C13H24ClNO (P-1) by r2SCAN+rVV10 => ΔE_hull 109 meV/atom, cohesion energy 4.35 eV per atom, ρ 1.24 g/cm³
Rb2PtCl6 (Fm-3m), Rb on Pt's site by r2SCAN+rVV10 with HSE06 band edges => (+/2+) charge transition level above the VBM 0.41 eV, (+/2+) charge transition level below the CBM 2.75 eV, (3-/2-) charge transition level above the VBM 2.63 eV, (3-/2-) charge transition level below the CBM 0.52 eV
rock-salt scandium nitride (Fm-3m, No. 225) by r2SCAN+rVV10 => ρ 4.33 g/cm³, E_hull (compound itself excluded from the hull) -289 meV/atom, cohesion energy 6.76 eV per atom; vs observed: density = 4.2 g/cm³, cohesive energy = 6.7 eV per atom (rock-salt)
monoclinic Bi4O3(BO3)2 (P21/c, No. 14) by RPBE (remark: it relaxed far from the starting structure) => formation enthalpy -1.50 eV per atom
orthorhombic CaYCuS3 (Pnma, No. 62) by r2SCAN => calcium electric field gradient (Vzz) 2.17 ×10²¹ V/m², asymmetry parameter of the electric field gradient at Ca 0.42, size of the Ca NMR quadrupolar coupling CQ 2.14 MHz, position of the highest-frequency peak in the calcium NQR spectrum 0.450 MHz, yttrium electric field gradient (Vzz) 0.38 ×10²¹ V/m², asymmetry parameter of the electric field gradient at Y 0.73
tetragonal Ba5GeBr4(231) surface (I4/m, No. 87) by r2SCAN => surface energy 0.36 J m-2
CaAl2Te4 (P4/nbm), Te vacancy by DD-RSH-CAM => (0/2+) charge transition level above the VBM 0.96 eV, (0/2+) charge transition level below the CBM 1.24 eV
K2PdPtBr6 (Fm-3m) by HSE06 => calculated band gap including spin-orbit coupling 0.00 eV
trigonal Rb3TlCd2F9 (P-3m1, No. 164) by r2SCAN => net magnetization 0.00 μB/atom
TaPt2 on top of Ge(111) by r2SCAN with HSE06 band edges (remark: this method failed its lab check) => barrier height ΦBn 0.63 eV, barrier height ΦBp 0.02 eV
tetragonal Ca2Ni3CuSb4 (P-4m2, No. 115) by r2SCAN => ρ 6.68 g/cm³
tetragonal Ba2Pt4AgZn3 (P-4m2, No. 115) by r2SCAN => interband contribution to ε2 at 3 eV 12, interband contribution to ε2 at 5 eV 4.9
trigonal AgTi3S6 (P-31c, No. 163) by r2SCAN => hyperbolic bandwidth 0.09 eV, avg. Im ε_inter for λ from 800 to 2500 nm 6.0
monoclinic Sr2(O2)F2 (C2/m, No. 12), absolute temperature 300 K by r2SCAN => 100 × F_cubic/F_harmonic at classical thermal displacements 22, Γ_4ph as a percentage of Γ_total for heat-carrying phonons 12, percentage contribution of tunneling to thermal conductivity 5
Rb5PuO4 (P-1) by r2SCAN+rVV10 => calculated lowest direct bandgap 0.25 eV, calculated band gap including spin-orbit coupling 0.05 eV
orthorhombic Hf3TaN2 (Cmcm, No. 63) by r2SCAN => median-to-maximum ratio of the plasma frequencies along the three principal axes 0.58, α_sol (flat surface) 48 %, luminous transmittance in daylight (10 nm film) 33 %, plasmonic quality factor −ε1/ε2 at 633 nm 0.00, optical reflectivity at a wavelength of 633 nm 44 %, ΔR between polarizations at 633 nm 5 points
BaMg2Ga2N4 (Cm) by PBEsol ΔSCF, scaled to measurement => est. first 4f-to-5d transition energy of Ce(III) in absorption 2.57 eV
monoclinic Ba2CaAl2P4 (C2/m, No. 12), absolute temperature 600 K by r2SCAN+rVV10 => median phonon group velocity (heat-carrying modes, κ_max direction) 1.8 km s⁻¹, median heat-carrier lifetime in the most thermally conductive direction 3.4 ps
tetragonal Cs2GeF2Cl4 (I4/mmm, No. 139), (001) biaxial strain, ε = +3% by r2SCAN+D3(BJ)-ATM => orientationally averaged electronic relative permittivity εr,∞ 2.385, static refractive index n(0) averaged over directions 1.544, optical birefringence (extraordinary minus ordinary) -0.058
In3AlAs3Sb (Pmm2), S substituting for Sb, 1 in 4 by HSE06 => ΔE_sub -0.07 eV
tetragonal CrAl (P4/nmm, No. 129) by r2SCAN => ρλ along the worst axis 30.4 ×10⁻¹⁶ Ω m²
YZr2Ga6 (P6/mmm) by r2SCAN => V/N 18.6 A^3/atom
rhombohedral CeAlCO (R-3m, No. 166) by r2SCAN => calculated E_gap 0.00 eV
monoclinic Sr6Pd5O15 (C2, No. 5), point defect V(O), equilibrated with the material's decomposition phases, lattice site 4c (0.14, 0.85, 0.85) by r2SCAN with HSE06 band edges => E_f(q = 0, EF = E_VBM) 0.54 eV, E_f(q = -1, EF = E_VBM) 2.26 eV
AuZnBi (R-3m) by r2SCAN+rVV10 => formation enthalpy -0.04 eV per atom
NbGeC2 (P3m1), +1% biaxial strain in the (0001) plane by revTPSS => density of states within about 0.4 eV of the Fermi energy 0.318 states/eV per atom
monoclinic CaZr5N6 (C2/m, No. 12) by r2SCAN => calcium 3d density of states at the Fermi energy per eV per calcium atom 0.093, zirconium 4d density of states at the Fermi energy per eV per zirconium atom 0.47, nitrogen 2p density of states at the Fermi energy per eV per nitrogen atom 0.097
I41/a CaWO4(001) on 4H SiC(11-20) by r2SCAN+rVV10 with HSE06 band edges => VBO (CaWO4 relative to SiC) -2.75 eV, CBO (CaWO4 relative to SiC) -0.308 eV
orthorhombic Ca3Rh3Zn8 (Immm, No. 71) by r2SCAN => Rh 4d PDOS per atom integrated over occupied states 8.9, centre of gravity of the occupied Rh 4d states with respect to the Fermi energy -2.09 eV, Zn 3d PDOS per atom integrated over occupied states 10, centre of gravity of the occupied Zn 3d states with respect to the Fermi energy -7.38 eV
rock-salt RbH (Fm-3m) by PET-OMATPES (a learned potential that was trained on r2SCAN), at its own relaxed structure and not DFT's => formation enthalpy -0.32 eV per atom; vs observed: formation enthalpy = -52.3 kJ/mol (powder, tabulated standard enthalpy of formation)
2H-molybdenum disulfide, point defect Nd(Mo) by r2SCAN+rVV10 with HSE06 band edges (remark: further charges may be stable; The perfect crystal gains by a distortion that a defect or a carrier set off in another calculation, so it is probably unstable at 0 K, and these numbers are for the undistorted form; 4f levels left out) => (-/0) charge transition level above the VBM 0.15 eV, (-/0) charge transition level below the CBM 1.29 eV
orthorhombic molybdenum trioxide (MoO3) (Pna21, No. 33) by r2SCAN => max. EO coefficient rij 32.1 pm/V, maximum electro-optic figure of merit n³r 547 pm/V, maximum electro-optic figure of merit n³r/ε (ε along the field) 8.17 pm/V